DFT results

Formula  Symmetry  System  observed  Functional  Volume [Å³ per atom]
Ga3NPAs  No. 156  at 15 gigapascals  -  PBEsol  15.8
C10H4Cl5NO2S  No. 2  -3% axial strain in the [001] direction  unstrained C10H4Cl5NO2S (P-1): volume = 15.86 Å³/atom (294 K, diffraction)  r2SCAN+D3(BJ)  15.0
Zn2Cu2Ti2Zr  No. 12  -  -  r2SCAN  15.4
InSc2Si2  No. 127  -  -  r2SCAN  18.7
SnMg6O8  No. 225  biaxially strained by -0.75% in the (001) plane  -  rigid-ion Morse (force field)  10.5
Pd2ZrMg  No. 194  -  -  PBEsol  17.5
Cu3VSe2Te2  Cmm2  P1 order  -  r2SCAN  23.7
Zn3Ba2  No. 71  -  -  r2SCAN  29.8
C6H3ClF3NO  No. 14  -  volume = 11.95 Å³/atom (120 K, diffraction)  r2SCAN+rVV10  11.3
InGaPAs  P3m1  +0.8% biaxial strain in the (10-10) plane  -  PBEsol  24.3
Tl3Nd2YTe6  C2/m  -  -  r2SCAN+rVV10  35.3
double perovskite MgBa2TeO6  -  -  -  r2SCAN  13.5